First-principles data

| compound | symmetry | system | functional | remark | result | experiment |
|---|---|---|---|---|---|---|
| Ti3Cu2 | I4/mmm | - | r2SCAN | - | density of states at the Fermi level 1.11 per eV per atom | - |
| ordered GeS0.5Se0.5 | P2_1/c | 2D sheet, 1 layer | HSE12 | - | computed smallest direct gap 2.215 eV | bulk GeS0.5Se0.5 (alloy, Pnma): smallest direct gap 1.38 eV (polarised absorption and photoreflectance) |
| Sr3Cu2Ga4 | C2/m | - | r2SCAN | - | principal component of the electric field gradient at the copper site 2.07 ×10²¹ V/m²; asymmetry parameter of the electric field gradient at Cu 0.89; abs(C_Q) for Cu 11.0 MHz; max. NQR freq. (Cu) 6.20 MHz | - |
| interface between ruthenium (0001) and titanium dioxide (100) (rutile structure) | - | - | r2SCAN+rVV10 | this method failed a lab check: a work of adhesion's change between two substrates | interfacial cleavage energy 1.38 J/m^2; adhesion work (no more than twice the surface energy of the metal) 1.38 J/m^2; Young–Dupré contact angle 125 deg | - |